Computed values

| Crystal | Symmetry | Functional | Remark | Result | measured |
|---|---|---|---|---|---|
| CsInO2 | R-3m, rhombohedral | r²SCAN | - | magnetic moment 0.00 μ_B/atom | - |
| ilmenite AgO3Sb | - | DD-RSH-CAM with spin-orbit coupling | - | calculated bandgap 3.29 eV | band gap 2.5 eV (ilmenite, ceramic, 300 K, spectroscopic ellipsometry) |
| CsPPt | P-6m2, hexagonal | r²SCAN | - | theoretical density 7.25 g/cm^3; energy relative to competing phases 165 meV/atom; E_coh per atom 3.82 eV per atom; density of states at the Fermi energy 0.70 per eV per atom | - |
| LaLiO6Ti2 | Pmc2_1, orthorhombic | r²SCAN | - | theoretical density 4.89 g/cm^3; energy relative to competing phases 27 meV/atom; E_coh per atom 6.53 eV per atom | - |
| Bi7I3Ir2 | Cm, monoclinic | r2SCAN+rVV10 | - | magnetic moment 0.00 μ_B/atom | - |
| CdSeSn2Te2 | P3m1, trigonal | PBEsol | - | theoretical density 6.739 g/cm^3; mean nearest-neighbour distance 3.001 Å; length of lattice vector a 4.318 Å; c-axis lattice parameter 10.44 Å; average of the 6 shortest interatomic distances from the Cd site 2.951 Å | - |
| CdCs3KSe3 | P31c, trigonal | HSE06 | - | calculated lowest direct bandgap 2.77 eV | - |
| Ag2O3 | Fdd2, orthorhombic | r²SCAN | - | B0 95 GPa | - |
| Ag3Cl4Rb | Pm-3m, cubic | PBEsol | - | direction-averaged optical dielectric constant 4.557; orientationally averaged refractive index in the long-wavelength limit 2.135; signed birefringence (nε − nω) 0.000 | - |
| O2TeY2 | I4/mmm, tetragonal | HSE06 | - | calculated bandgap 1.65 eV | - |
| TlCl | Fm-3m | PBEsol | - | V/N 31.5 Å^3/atom | TlCl (Pm-3m): volume 29.68 Å³/atom (diffraction) |
| TiSiO4 | F-43m | MACE-MPA-0 (machine-learned potential) | - | lowest Γ-point phonon frequency excluding acoustic modes (imaginary reported as negative) -57.96 1/cm | - |
| As4TlY3Zn | P-43m, cubic | rev-vdW-DF2 | doubtful: it includes the strain energy of another functional's geometry | E_form -0.74 eV per atom | - |
| Ru4ScTi3 | Im-3m, cubic | PET-OMAD-S (machine-learned potential) | - | B0 190 GPa | - |
| C3NTa4 | P6_3/mmc, hexagonal | r²SCAN | - | V/N 11.1 Å^3/atom | - |
| Al3O7V | R3m, rhombohedral | r²SCAN | - | magnetic moment 0.00 μ_B/atom | - |